huntite-type neodymium gallium borate by DFT-HSE06 (remark: 4f levels left out) -> computed lowest direct bandgap 6.84 eV
Cs2NpO2(SO4)2 (P21/c) by r2SCAN+U -> net magnetic moment μ 0.07 μB/atom
CdSb6S8I4 (P-1) by r2SCAN+rVV10 -> energy above the hull (EAH) 0.0 meV per atom, cohesive energy per atom 2.96 eV/atom, crystal density 4.89 g/cc, formation energy per atom including spin-orbit coupling -0.395 eV/atom; vs measured: CdSb6S8I4 (triclinic): density 4.86 g/cm³ (calculated from X-ray cell)
tetragonal Al2CuIr2NiTi2 (P-4m2) by DFT-r2SCAN -> 11 component of the elastic stiffness tensor in Voigt notation 334 GPa, 12 component of the elastic stiffness tensor in Voigt notation 94.7 GPa, 13 component of the elastic stiffness tensor in Voigt notation 178 GPa, 33 component of the elastic stiffness tensor in Voigt notation 250 GPa, 44 component of the elastic stiffness tensor in Voigt notation 124 GPa, 66 component of the elastic stiffness tensor in Voigt notation 39.1 GPa
tetragonal CsRbTe (P4/nmm) by DFT-PBEsol -> CBM effective mass 0.28 m_0
orthorhombic Cl5K2Pu (Pnma) by r2SCAN+U -> net magnetic moment μ 0.62 μB/atom
tetragonal Au4MnPd4 (I4/mmm) by DFT-r2SCAN -> bare Drude plasma energy 6.00 eV, minimum Drude plasma frequency over polarization directions 5.67 eV, lowest plasmon energy 23.12 eV, localised surface plasmon Q factor (−ε1/ε2) for 633 nm light 0.31, solar absorptance αs (opaque) 36 %, daylight transmittance of a 10 nm film 27 %
In2GaP3 (I-4m2), -0.75% biaxial strain in the (001) plane by DFT-PBEsol -> E_strain 0.892 meV per atom, average in-plane stress (tensile positive) -0.780 GPa
cubic Ba2HfO6Pd (Fm-3m) by DFT-r2SCAN -> DOS effective mass md* of the conduction band 4.4 m_0, electron effective density of states (Nc) at room temperature 2.3e+20 cm^-3, energy offset of the second conduction band from the first 0.00 eV, effective mass of holes 3.8 m_0, m*_DOS,h 14 m_0, effective valence band density of states (300 K) 1.2e+21 cm^-3
monoclinic F7ScSn (P21/c) by DFT-r2SCAN -> square root of the per-axis mean-square displacement (MSD) of Sc at 0 K 0.041 Å, square root of the per-axis mean-square displacement (MSD) of Sn at 0 K 0.032 Å, square root of the per-axis mean-square displacement (MSD) of F at 0 K 0.064 Å
tetragonal Cl4Cs2F2Pb (I4/mmm) by Hartree-Fock -> computed band gap Eg 10.08 eV
rhombohedral Ag3AuSe2 (R32), in the Ag3AuS2 lattice by DFT (LDA) -> computed band gap Eg 0.66 eV; vs measured: unstrained Ag3AuSe2 (I4132): band gap 0.9 eV (powder, diffuse reflectance)